DFT results

r²SCAN run on Ga2Ni3Ca2 (C2/m, no. 12) finished: absolute value of eQV_zz/h at the gallium nucleus = 31.3 MHz, position of the highest-frequency peak in the gallium NQR spectrum = 16.7 MHz
r²SCAN run on dolomite CaMg(CO3)2 (R-3) finished: absolute value of eQV_zz/h at the magnesium nucleus = 0.910 MHz, position of the highest-frequency peak in the magnesium NQR spectrum = 0.273 MHz, Vzz(C) = 3.16 ×10²¹ V/m², ηQ(C) = 0.00, Vzz(O) = 12.3 ×10²¹ V/m², ηQ(O) = 0.93; vs measured: quadrupole coupling 0.9 MHz (for Mg, for ²⁵Mg, by magic-angle-spinning NMR)
r²SCAN run on PdNiLa2 (P2_1/m, no. 11) finished: absolute value of eQV_zz/h at the palladium nucleus = 99.3 MHz, position of the highest-frequency peak in the palladium NQR spectrum = 27.0 MHz
r²SCAN run on CuCoHf4As2 (Pm, no. 6) finished: absolute value of eQV_zz/h at the copper nucleus = 21.6 MHz, position of the highest-frequency peak in the copper NQR spectrum = 11.9 MHz